First-principles data

We ran r²SCAN on V4WPt5 in P4/mmm and found that its shear modulus μ is 137 GPa, its Young's modulus is 340 GPa, its ν is 0.24, its ρ is 15.6 g/cm³, its hydrostatic bulk modulus is 221 GPa and its elastic anisotropy index Aᵁ is 1.1.

We ran r2SCAN+rVV10 on C12H12Cl4N2Pt in P-1 and found that its volume per atom is 11.3 Å3/atom. In the lab, it shows a volume of 11.68 Å³/atom (173 K, diffraction).

When TaTeO5 in P1 is calculated with r²SCAN, the 5d orbital population per Ta atom (occupied states) is 2.3, the occupied Ta 5d band centre relative to the VBM is -4.26 eV, the 5s orbital population per Te atom (occupied states) is 1.1, the occupied Te 5s band centre relative to the VBM is -8.77 eV, the 5p orbital population per Te atom (occupied states) is 1.5 and the occupied Te 5p band centre relative to the VBM is -5.65 eV.

When zirconium substituting for antimony in Sb2(SO4)3 in P21/c (4e site (0.12, 0.2, 0.44)) is calculated with r2SCAN with HSE06 band edges, the ZPL energy for hole capture by the 0 charge state is 4.16 eV, the Franck–Condon shift for hole capture at charge 0 is 1.17 eV, the mean energy of the phonons coupled to hole capture by a centre of charge 0 is 90 meV, the peak photon energy emitted if hole capture by the 0 charge state is radiative is 3.00 eV and the emission FWHM at 300 K for hole capture in charge state 0 is 0.79 eV.